Calculated properties

According to PBEsol+DMFT, Fe₂CoNi₉ intermetallic in #123 has a largest long-lived d-shell local moment in the paramagnetic state of 2.497 μ_B and an instantaneous d-shell moment (maximum over sites) of 2.727 μ_B.
At the DFT (r2SCAN) level, PbMo4Re2Se2S6 in P-1 shows a shear modulus μ of 43 GPa and an E of 108 GPa.
At the DFT (r2SCAN) level, a tantalum-for-tungsten substitution (Ta_W) (site 2 of 3) in V₆W₅Mo intermetallic in #12 (1-in-10 replacement) shows a unit cell dimension a of 7.511 Å, a b-axis lattice constant of 13.04 Å, a c-axis lattice parameter of 4.340 Å, an average distance from the dopant site to its 8 nearest neighbors of 2.696 Å and a ΔV_atom/V_atom of 0.732 %.
At the hybrid DFT (HSE06) level, LiCa₂HgF₈ (lithium calcium mercury fluoride) in #2 shows a calculated band gap Eg of 1.8 eV.
At the r2SCAN+D3(BJ) level, GeZr4S3Se7 in P3m1 shows an average volume per atom of 24 Å^3/atom.
At the DFT (r2SCAN) level, stillwellite-type LaSiBO₅ in #144 shows an average volume per atom of 12 Å^3/atom. Experimentally, it has a volume of 11.33 Å³/atom (diffraction).
According to DFT (r2SCAN), MnFe14Co in Cmmm has a lowest antisite pair formation energy of -0.18 eV.
At the DFT (r2SCAN) level, an antimony-for-tin substitution (SbSn) in SnSi₅C₆ in #115 (1-in-4 replacement) shows a substitution energy of 1.6 eV.
At the DFT (r2SCAN) level, Zr₃VFe₈ intermetallic in #156 shows a mean energy for a set of vacant lattice sites of 1.89 eV.
At the hybrid DFT (HSE06) level, CdTe₅ (cadmium telluride) in #10 shows an average volume per atom of 31 Å^3/atom.
According to DFT (r2SCAN), MgZr₂Sn intermetallic in #139 has a shortest Mg–Sn bond length of 3.08 Å and a NN Zr–Zr separation of 3.08 Å.
According to DFT (r2SCAN), YHfPd₄Al₂ intermetallic in #187 has a shortest Pd–Al bond length of 2.59 Å, a shortest Hf–Pd bond length of 2.84 Å and a shortest Y–Pd bond length of 2.95 Å.
According to DFT (r2SCAN), Sr₂Au₂Ga intermetallic in #12 has a Bader partial charge averaged over Sr sites of 1.36 e, a Bader partial charge averaged over Au sites of -1.36 e and a Bader partial charge averaged over Ga sites of -0.01 e.
According to r2SCAN+rVV10, UCl3·7H2O in P-1 has a size of the spin moment per uranium atom with spin-orbit interaction included of 2.46 μ_B and a total ms (with SOC) of 2.90 μB per formula unit.
According to DFT (r2SCAN), cubic Laves phase YbFe₂ has an intensity reflection coefficient at 450 nm of 54 %, an intensity reflection coefficient at 550 nm of 59 %, an intensity reflection coefficient at 633 nm of 56 % and an intensity reflection coefficient at 650 nm of 56 %.
At the DFT (r2SCAN) level, Ni₄As₃SeS₄ in #146 shows a nickel 3d density of states at the Fermi energy per eV per nickel atom of 0.48, an arsenic 4s density of states at the Fermi energy per eV per arsenic atom of 0.055, an arsenic 4p density of states at the Fermi energy per eV per arsenic atom of 0.20, a selenium 4p density of states at the Fermi energy per eV per selenium atom of 0.15 and a sulfur 3p density of states at the Fermi energy per eV per sulfur atom of 0.19.
At the HSE06+D3 level, Kr in #194 shows an average volume per atom of 56 Å^3/atom.
According to DFT (r2SCAN), La₆RhAu₂C (lanthanum rhodium gold carbide) in #14 has a mean Bader atomic volume of lanthanum of 26.4 Å^3, a mean Bader atomic volume of rhodium of 30.3 Å^3, a mean Bader atomic volume of gold of 39.5 Å^3 and a mean Bader atomic volume of carbon of 19.1 Å^3.
At the hybrid DFT (HSE06) level, a nitrogen-for-oxygen substitution (N_O) in zircon-type ScVO₄ in #141 (remark: further charges may be stable) shows a (+3/+1) thermodynamic transition level above the valence band edge of 1.85 eV, a (+3/+1) thermodynamic transition level below the conduction band edge of 2.39 eV, a (+1/−1) thermodynamic transition level above the valence band edge of 2.08 eV and a (+1/−1) thermodynamic transition level below the conduction band edge of 2.16 eV.
At the r2SCAN+rVV10 level, C4H5CuN2S3 in P21/c shows an energy of exfoliation of 18.4 meV/Å², an E_exf per atom of 23 meV atom⁻¹, a monolayer ionization potential of 3.83 eV, an electron affinity of the monolayer of 1.87 eV and a vertical distance between the top and bottom atoms of a layer of 10.35 Å.
At the r2SCAN and HSE06 level, SrVTeO6 in P312 shows an electronic dielectric constant of 3.66, an ionic contribution to the dielectric constant of 8.16, a refractive index n of 1.91, a birefringence magnitude of 0.293, a sub-gap reflectivity R of 0.098 and an electronic part of the polarisability (αel) of 13.9 Å³ per formula unit.
According to BEEF-vdW, NiSi (nickel silicide) in #59 (applied [010]–[100] shear of +1.5%) has an electronic DOS in a window of about ±0.2 eV centered on the Fermi energy of 0.297 states/eV per atom, a Fermi velocity averaged over the Fermi surface of 5.737 10⁵ m/s, a strain energy per atom of 0.979 meV atom⁻¹ and a τ of 1.787 GPa.
According to hybrid DFT (HSE06), KFeSeS in #5 has a calculated smallest direct gap of 2.36 eV.
According to DFT (r2SCAN), RbPaWO6 in Imma has a valence-band separation Ev1 − Ev2 of 0.06 eV.